9R-barium ruthenate; r2SCAN+rVV10; V/N 14 Å³/atom; vs measured: volume 13.78 Å³/atom (diffraction)
Pd2SrGe2 in I4/mmm; HSE06 hybrid DFT; V/N 20 Å³/atom
PaMn2BiO8 in I-4m2; r2SCAN+U; V/N 14 Å³/atom
MoWCoNi in P4/nmm, 1 + 1 superlattice; SevenNet-l3i5 (machine-learned potential); V/N 13 Å³/atom
AlBP2 in Pmn21; DFT-LDA; V/N 15 Å³/atom
hematite (iron(III) oxide); optB86b-vdW; V/N 10 Å³/atom; vs measured: volume 10.06 Å³/atom (diffraction)
Cr5B3 in I4/mcm, biaxially strained by +1.5% in the (001) plane; DFT (PBEsol); V/N 9 Å³/atom; vs measured: unstrained Cr5B3 (I4/mcm): volume 9.91 Å³/atom (diffraction)
carbon dioxide-I; SevenNet-l3i5+D3(BJ) (machine-learned potential); V/N 14 Å³/atom; vs measured: volume 14.82 Å³/atom (150 K, diffraction)
MoTa2O8 in Cmmm; DFT-LDA; V/N 13 Å³/atom
HfTe3 (hafnium tritelluride) in P21/m; DFT-LDA; V/N 27 Å³/atom
Cu8Rb3Se6 in C2/m; r2SCAN meta-GGA; V/N 21 Å³/atom; vs measured: volume 21.53 Å³/atom (diffraction)
In3Ni2Sr3 in Cmcm; r2SCAN meta-GGA; V/N 27 Å³/atom